DFT results

Task: estimate the PBEsol result for tetragonal Mo4Si10V in I4/mmm (uniaxial strain ε = +1.6% along [001]).
Answer: mean strain normal to the load axis -0.292 %

In experiments on unstrained ZnTe (F-43m), the volume is 28.08 Å³/atom (diffraction).
Task: estimate the revPBE+D3(BJ) result for cubic zinc telluride (-1.2% isotropic strain within the (001) plane).
Answer: average volume per atom 27.5 Å^3/atom

Measurements on I (Cmce) find a band gap of 1.3 eV.
Q: What does r²SCAN+rVV10 give for orthorhombic iodine?
A: The calculated energy gap is 1.14 eV.

Q: What does PBEsol, from the optical spectrum give for tetragonal Al3BaGa in I4mm (wavelength: 250, thickness: 10)?
A: The plasma frequency of the Drude term is 3.71 eV.

Q: What does PBEsol, Reuss's bound at 300 K give for V2MoP in P42/mmc?
A: The PBEsol Reuss bulk modulus K_R at 300 K is 239.1 GPa.

In experiments on Na2S (Fm-3m), the volume is 23.39 Å³/atom (diffraction).
Q: What does PW91 give for antifluorite sodium sulphide in Fm-3m?
A: The average volume per atom is 23.5 Å^3/atom.

Q: What does r²SCAN+rVV10 give for tetragonal CuI2Tl in I4/mcm (remark: without LO-TO splitting)?
A: The highest Γ-point phonon frequency is 161 1/cm.

Q: What does r2SCAN give for tetragonal InPt2SbZr2 in P-4m2?
A: The density ρ is 10.34 g/cc and the cohesive energy is 5.72 eV per atom.

Q: What does r2SCAN give for orthorhombic CuSe3SrY in Cmcm?
A: The average volume per atom is 24.5 Å^3/atom.

Task: estimate the r2SCAN result for orthorhombic H11Na2Ta3W6 in Imm2.
Answer: density ρ 12.34 g/cc, cohesive energy 4.56 eV per atom and DOS at the Fermi level 0.20 per eV per atom

Experimentally, ZnSe (F-43m) has a band gap of 2.58 eV (298 K, direct).
Q: What does HSE06 give for zinc blende ZnSe in F-43m?
A: The calculated energy gap is 2.43 eV.

Q: What does r²SCAN+U give for tetragonal FeKO4Si in I-4?
A: The largest atom-resolved magnetic moment is 3.84 μB, the net magnetization is 0.00 T and the energy by which FM order is favored over the best competing order is -10.3 meV per magnetic atom.

Task: estimate the r2SCAN result for BaIr2BP in P4/mmm.
Answer: heat of formation -0.79 eV per atom

Measurements on BiSI (Pnma) find a band gap of 1.59 eV.
Task: estimate the r²SCAN+D3 result for BiSI in C2/m.
Answer: calculated energy gap 1.89 eV

Q: What does vdW-DF3-opt2 give for monoclinic Cl2PdS6 in P2_1/c?
A: The barrier height for layer gliding is 4.10 meV/Å^2 and the energy barrier for interlayer sliding at the more resistant gap if two exist is 4.10 meV/Å^2.

Q: What does Tersoff (force field) give for SiC7 in P-43m?
A: The average volume per atom is 6.7 Å^3/atom.